With vdW-DF3-opt2, we obtain for ZnRhV in P4/nmm (-3% biaxial strain in the (001) plane) a volume per atom of 13.2 A^3/atom.
With PET-OMat-S (machine-learned potential), we obtain for Al2GaP2As in P3m1 (at 0.5 GPa) a volume per atom of 21.6 A^3/atom.
With GGA-PBEsol, we obtain for Ga2Ca3As4 in C2/c a volume per atom of 23.7 A^3/atom.
With r²SCAN, we obtain for Bi2HgZnSr2Na2 in P-4m2 (1 + 1 superlattice) a volume per atom of 30.2 A^3/atom.
Calculations on Al2Cs2As2S in C2/m (at 6 GPa) with r2SCAN+SOC yield a volume per atom of 25.6 A^3/atom.
Experimentally, C10H20N6NiO8S2 (P-1) has a volume of 9.36 Å³/atom (293 K, diffraction). With r2SCAN+rVV10, we obtain for C10H20N6NiO8S2 in P-1 a volume per atom of 8.8 A^3/atom.
Calculations on CsBeGaI4 in P21/m with r2SCAN+rVV10 yield a volume per atom of 37.6 A^3/atom.
Calculations on Ga2In3As4Sb in R3m (+1% biaxial strain in the (0001) plane) with r²SCAN yield a volume per atom of 27.9 A^3/atom.
With r²SCAN, we obtain for Pd12TiY3 in P4/mmm a volume per atom of 16.6 A^3/atom.
With r²SCAN, we obtain for Bi25O35(AsO4) in P1 a volume per atom of 16.8 A^3/atom.
Calculations on Cu3Nb in P4/mmm with rSCAN yield a volume per atom of 13.1 A^3/atom.
Calculations on GaScCaS4 in Imma with r²SCAN yield a volume per atom of 21.9 A^3/atom.
With GGA-PBEsol, we obtain for Au4Ag2Cd3 in C2/m a volume per atom of 18.0 A^3/atom.
With r²SCAN, we obtain for LaNiAgSi2 in P4/nmm a volume per atom of 17.8 A^3/atom.
With r²SCAN, we obtain for Pb2Mn11As6 in P-3m1 a volume per atom of 19.2 A^3/atom.
Calculations on Fr3K2CuSb2 in R-3m with r2SCAN+rVV10 yield a volume per atom of 40.5 A^3/atom.
With BEEF-vdW, we obtain for Cd2Mg2STe3 in Cm (-3.6% biaxial strain in the (001) plane) a volume per atom of 31.8 A^3/atom.
With SCAN, we obtain for Ba2AuAl7 in P-4m2 a volume per atom of 22.9 A^3/atom.
Experiment gives unstrained SnAu (P63/mmc) a volume of 22.35 Å³/atom (diffraction). With AM05, we obtain for yuanjiangite (SnAu) (-2% biaxial strain in the (0001) plane) a volume per atom of 22.3 A^3/atom.
With TM, we obtain for GeSiCSn in R3m a volume per atom of 18.2 A^3/atom.
Calculations on Ni2PtMn in P4/mmm with HSE yield a volume per atom of 13.3 A^3/atom.
Calculations on Mg2Hg2ZnTe5 in R3m with PET-OMat-S (machine-learned potential) yield a volume per atom of 34.5 A^3/atom.
With AM05, we obtain for ZnAu2CaSr in Imm2 (+2% uniaxial strain along [001]) a volume per atom of 24.3 A^3/atom.
With r²SCAN, we obtain for Ca4N2Se in Cmcm a volume per atom of 19.7 A^3/atom.
With GGA-PBEsol, we obtain for AuNb4 in C2/m a volume per atom of 17.3 A^3/atom.
With OFR2, we obtain for NaAuSnSe2 in P2/c a volume per atom of 26.1 A^3/atom.
Calculations on RhPb4Sb3O13 in R3m with r²SCAN yield a volume per atom of 13.8 A^3/atom.
With OFR2, we obtain for ZnNiLa2 in Amm2 a volume per atom of 24.6 A^3/atom.
With rVV10, we obtain for CFC-12 in Fdd2 (at 6 GPa) a volume per atom of 15.0 A^3/atom.
Calculations on Cu2Ag7 in R-3 with GGA-PBEsol yield a volume per atom of 15.6 A^3/atom.
With r²SCAN, we obtain for NiLaSb2 in P4/nmm a volume per atom of 24.7 A^3/atom.
Calculations on MnNi3Mg3O8 in R-3m with r2SCAN+U yield a volume per atom of 9.7 A^3/atom.